Li₂SrPuBr₈ (P1̄) | r2SCAN+rVV10 shifted to the HSE06 gap | theoretical onset above band gap: 0.17 eV | onset of direct absorption at 10 per μm: 4.40 eV | direct absorption at 589 nm: 0.93 per μm | efficiency of an ideal solar cell 0.5 μm thick by direct absorption: 19.2 %
La₃RhIrPtSn₃ (P6̄) | r2SCAN | reflectance (450 nm): 46 % | reflectance (550 nm): 48 % | reflectance (633 nm): 52 % | reflectance (650 nm): 52 %
wurtz-kesterite Li₂ZnSnSe₄ | vdW-DF2 | volume: 27.1 Å³/atom; vs expt.: volume = 24.45 Å³/atom (296 K, diffraction)
YNi (P2₁/m) | PBEsol | density of states within about 0.4 eV of the Fermi level: 0.748 states/eV per atom | highest zone-centre vibration of the computed cell: 188.9 cm⁻¹
Pd₄BiAs (C2/c) | r2SCAN | states at the Fermi level per eV per atom of its element (Pd 4d): 0.35 | states at the Fermi level per eV per atom of its element (Bi 6s): 0.065 | states at the Fermi level per eV per atom of its element (Bi 6p): 0.46 | states at the Fermi level per eV per atom of its element (As 4s): 0.072 | states at the Fermi level per eV per atom of its element (As 4p): 0.56
Pt₃GeSi₂ (P2₁/m) | r2SCAN | states at Fermi level with spin-orbit coupling: 0.26 per eV per atom
CaMgSe2 (P4/mmm), -0.5% biaxial strain in the (100) plane | PET-OMAD-S+D3(BJ) (machine-learned potential) | volume: 21.8 Å³/atom
A15 V₃Pt, +2% biaxial strain in the (001) plane, other dimensions held | LDA | theoretical band gap: 0.00 eV; vs expt.: unstrained V3Pt (A15, Pm-3n): band gap = 0 eV (a metal, no gap)
ZnAl₂Se₂S₂ (C2) | r2SCAN (remark: signs depend on the cell's orientation) | piezoelectric stress coefficient (e14): -0.01 C/m² | piezoelectric stress coefficient (e16): 0.13 C/m² | piezoelectric stress coefficient (e21): 0.14 C/m² | piezoelectric stress coefficient (e22): 0.00 C/m² | piezoelectric stress coefficient (e23): -0.11 C/m² | piezoelectric stress coefficient (e25): 0.00 C/m²
Ti₄CP₂N (P3̄m1) | r2SCAN | formation energy: -1.37 eV/atom
HfMg (P4/nmm), on the lattice of HfCd | HSE06 | theoretical band gap: 0.00 eV
Ba2LaLuGa2O8 (P21) | r2SCAN | density: 7.05 g/cm³ | energy above competing phases: 54 meV/atom | cohesive energy: 5.88 eV/atom
K2Mn3Br8 (C2/m) | r2SCAN+U+rVV10 | volume: 31.2 Å³/atom
Ti₃NbC₄ (Cmmm) | r2SCAN with the coupling to phonons | Sommerfeld coefficient γ in r2SCAN, with any correction for spin-orbit coupling: 6.13 mJ/(mol K²)
tetragonal FePt(001)/cubic PbSe(100) junction | r2SCAN+rVV10 | shortest distance across: 2.41 Å
BaBr₄ (P1̄) | r2SCAN+rVV10 | hole mass (at 4° from b): 0.83 m_e | hole mass (at 24° from [10−1]): 2.4 m_e | hole mass (at 23° from [101]): 8.8 m_e